Computed values

We ran DFT-PBE on RbTl$_2$LuF$_6$ (P2$_1$/c) and found that its V/N is 21.5 Å3/atom. Experiment gives Li3Ga2 (R-3m) a = 4.367, c = 13.896 Å (diffraction). When Li$_3$Ga$_2$ (R$\bar{3}$m) is calculated with DFT-PBEsol, the D$_{calc}$ is 3.634 g/cm3, the mean NN distance is 2.637 angstrom, the length of lattice vector a is 4.306 angstrom, the cell length c is 13.68 angstrom and the average Ga-site bond length (14 nearest neighbors) is 2.841 angstrom.